First-principles data

| compound | space group | case | theory | remark | result | expt. |
|---|---|---|---|---|---|---|
| half-Heusler CoSnTa | #216 | - | DFT-r2SCAN | - | highest polar longitudinal frequency 316 cm-1 | - |
| MoS3 | Imma | +2% biaxial strain in the (001) plane | GFN1-xTB (tight binding) | - | density of states within about 0.2 eV of the Fermi level 0.486 states/eV per atom; energy relative to the unstrained cell 7.064 meV/atom; mean in-plane stress, positive in tension 3.086 GPa | - |
| MgNi6Sb | #25 | - | DFT-r2SCAN | - | magnetic moment 0.00 μB/atom | - |
| Cu4O9P2 | #62 | - | DFT-r2SCAN | - | bulk over shear modulus 2.48; longitudinal sound speed 6.12 km/s; transverse sound speed 3.13 km/s; mean sound speed 3.51 km/s; Debye temperature 465 K; minimum lattice thermal conductivity 1.4 W/(m K) | - |
| Ca2InLaN | #123 | - | r2SCAN+rVV10 | - | bulk modulus 60 GPa | - |
| trigonal Cl9Cs3Sb2 | #150 | geometry: r2SCAN-rVV10 | G₀W₀@r2SCAN, plus r2SCAN's shift by spin-orbit coupling | - | calculated least direct gap 3.80 eV | Cl9Cs3Sb2 (orthorhombic beta phase, Pnma): optical gap = 2.98 eV (UV-vis diffuse reflectance) |
| bixbyite O3Y2 | - | arsenic diffusing interstitially, q=+3 | DFT-r2SCAN | this method missed its lab check | migration barrier (in all three dimensions) 2.00 eV | - |
| Rb2Na2SI2 | I4/mmm | - | r2SCAN+rVV10 | - | quadrupole coupling size (Na) 8.54 MHz; highest NQR line (Na) 4.27 MHz; field gradient Vzz (S) -2.27 ×10²¹ V/m²; field gradient's asymmetry (S) 0.00; quadrupole coupling size (S) 3.80 MHz; highest NQR line (S) 1.90 MHz | - |